Task: estimate the r2SCAN+rVV10 result for rhombohedral ScOCl (R-3m).
Answer: volume 16.2 Å³/atom

Task: estimate the r2SCAN result for orthorhombic Ba3Ti2Tc2O11 (Cmm2).
Answer: volume 12.8 Å³/atom

Task: estimate the PBEsol result for B3 BeSe.
Answer: volume 16.9 Å³/atom

Q: What does r2SCAN+rVV10 give for tetragonal Zr2OsPtSb2 (P-4m2)?
A: The volume is 21.2 Å³/atom.

Task: estimate the r2SCAN result for monoclinic NaPb2SbS4 (Cm).
Answer: volume 25.8 Å³/atom

Task: estimate the MS2 result for B2 CoAl.
Answer: volume 11.3 Å³/atom

Q: What does r2SCAN+rVV10 give for tetragonal Eu2SnF6 (I4/mmm)?
A: The volume is 16.1 Å³/atom.

Q: What does r2SCAN+rVV10 give for orthorhombic PbMgGeO4 (Pnma)?
A: The volume is 14.2 Å³/atom.

Task: estimate the r2SCAN result for monoclinic Na4CaMo2S6 (C2/m).
Answer: volume 22.4 Å³/atom

Task: estimate the PBE result for trigonal TiTa2 (P-3m1).
Answer: volume 17.9 Å³/atom

When CuZn (Pm-3m) at ambient pressure is measured, the volume is 12.77 Å³/atom (diffraction).
Q: What does MACE-MPA-0 (machine-learned potential) give for β-brass (CuZn) (Pm-3m) (under 4 GPa pressure)?
A: The volume is 12.6 Å³/atom.

In experiments on P2O3S2 (I-4c2), the volume is 20.20 Å³/atom (diffraction).
Task: estimate the r2SCAN+rVV10 result for orthorhombic P2O3S2 (Ccc2).
Answer: volume 19.9 Å³/atom

Task: estimate the r2SCAN+U result for rhombohedral Sr2MnUO6 (R-3).
Answer: volume 14.3 Å³/atom

Q: What does PBE give for MgZnTe2 (R3m)?
A: The volume is 31.9 Å³/atom.

Task: estimate the r2SCAN+U result for trigonal CdNiF6 (P312).
Answer: volume 12.4 Å³/atom

Measurements on unstrained BPO4 (I-4) find a volume of 10.38 Å³/atom (diffraction).
Q: What does LDA give for cristobalite-type BPO4 (I-4) (+1% biaxial strain in the (001) plane)?
A: The volume is 10.3 Å³/atom.